When Ni3S4 (Fd-3m) is measured, the volume is 16.05 Å³/atom (diffraction). According to HSE06 hybrid DFT, trinickel tetrasulfide (Fd-3m, #227) has a V/N of 15.9 Å³/atom. According to r2SCAN meta-GGA, Nd4NaSe5 (I4/m, #87) has a V/N of 26.5 Å³/atom. At the vdW-DF-cx level, ZnCaGe (P4/nmm, #129) shows a V/N of 20.7 Å³/atom. At the r2SCAN meta-GGA level, Nb2Zr2Sr3O12 (R-3m, #166) shows a V/N of 14.0 Å³/atom.